DFT results

We ran HSE06 hybrid DFT on monoclinic C₈H₈BNF₂ (P2₁, monoclinic) and found that its computed least direct gap is 2.20 eV.
When alpha-magnesium silver antimonide is calculated with HSE06 hybrid DFT, the computed least direct gap is 0.78 eV.
We ran HSE06 hybrid DFT on tetragonal Cs₄Ge₃Br₁₀ (I4/mmm, tetragonal) and found that its computed least direct gap is 1.26 eV and its computed band gap with spin-orbit coupling is 1.18 eV.
We ran HSE06 hybrid DFT on triclinic KIr(HF₂)F₄ (P1, triclinic) and found that its computed least direct gap is 2.47 eV.
When triclinic cobalt manganite (P1, triclinic) is calculated with HSE06 hybrid DFT, the computed least direct gap is 2.09 eV.
When triclinic HgC₂NH₂I₂ (P1̄, triclinic) is calculated with HSE06 hybrid DFT, the computed least direct gap is 3.46 eV, the computed band gap with spin-orbit coupling is 3.14 eV and the computed least direct gap with spin-orbit coupling is 3.24 eV.
We ran HSE06 hybrid DFT on rhombohedral LiInSn₂Cl₆ (R3, rhombohedral) and found that its computed least direct gap is 3.14 eV, its computed band gap with spin-orbit coupling is 3.01 eV and its computed least direct gap with spin-orbit coupling is 3.05 eV.
When MgPtCm2O6 (P21/c) is calculated with HSE06 hybrid DFT, the computed least direct gap is 3.82 eV and the computed band gap with spin-orbit coupling is 3.66 eV.
We ran HSE06 hybrid DFT on monoclinic MgRhF₆ (C2/m, monoclinic) and found that its computed least direct gap is 2.19 eV.
When triclinic C₅H₇N₁₁O₆ (P1̄, triclinic) is calculated with HSE06 hybrid DFT, the computed least direct gap is 2.97 eV and the computed band gap with spin-orbit coupling is 2.94 eV.
When orthorhombic CuSeO₃·2H₂O (P2₁2₁2₁, orthorhombic) is calculated with HSE06 hybrid DFT, the computed least direct gap is 4.17 eV.
We ran HSE06 hybrid DFT on monoclinic K₂CaCd₂S₄ (C2/m, monoclinic) and found that its computed least direct gap is 2.71 eV and its computed band gap with spin-orbit coupling is 2.71 eV.
When Al2TiI6Br2 (C2/m) is calculated with HSE06 hybrid DFT, the computed least direct gap is 2.99 eV and the computed band gap with spin-orbit coupling is 2.98 eV.
When orthorhombic Ag₅PS₄Cl₂ (Amm2, orthorhombic) is calculated with HSE06 hybrid DFT, the computed least direct gap is 2.91 eV and the computed band gap with spin-orbit coupling is 2.56 eV. As measured, Ag5PS4Cl2 (Amm2) has a band gap of 2.71 eV (powder, UV-vis-NIR diffuse reflectance).
When orthorhombic K₃Mn₂Br₃Cl₄ (Immm, orthorhombic) is calculated with HSE06 hybrid DFT, the computed least direct gap is 5.08 eV.
We ran HSE06 hybrid DFT on monoclinic KPbCuCl₆ (C2, monoclinic) and found that its computed least direct gap is 1.01 eV and its computed band gap with spin-orbit coupling is 0.87 eV.
When tetragonal Rb₄AgCl₆ (P4/mnc, tetragonal) is calculated with HSE06 hybrid DFT, the computed least direct gap is 1.39 eV.
When C22H23ClN2O3 (P1) is calculated with r²SCAN+rVV10, the computed least direct gap is 3.17 eV.
When rhombohedral Ba₂La₂CoTe₂O₁₂ (R3̄, rhombohedral) is calculated with GW (G₀W₀@r²SCAN), the computed least direct gap is 3.56 eV, the computed band gap with spin-orbit coupling is 3.55 eV, the quasiparticle weight at valence top is 0.70 and the quasiparticle weight at conduction bottom is 0.81.
When monoclinic Zn₂TiF₈ (C2/m, monoclinic) is calculated with r2SCAN meta-GGA, the computed least direct gap is 4.11 eV.
When AgCrSe2 (R-3m) is calculated with r2SCAN meta-GGA, the computed least direct gap is 1.03 eV. In experiments on AgCrSe2 (R3m), the smallest direct gap is 0.84 eV (film, 100 nm, optical absorption edge).
When C13H7Cl3O3 (P-1) is calculated with HSE06 hybrid DFT, the computed least direct gap is 3.12 eV and the computed band gap with spin-orbit coupling is 3.12 eV.
We ran HSE06 hybrid DFT on cubic Rb₄SnS₄ (P4̄3n, cubic) and found that its computed least direct gap is 3.67 eV, its computed band gap with spin-orbit coupling is 3.66 eV and its computed least direct gap with spin-orbit coupling is 3.66 eV.
When rhombohedral CaNi₂TeO₆ (R3, rhombohedral) is calculated with HSE06 hybrid DFT, the computed least direct gap is 4.01 eV and the computed band gap with spin-orbit coupling is 3.90 eV.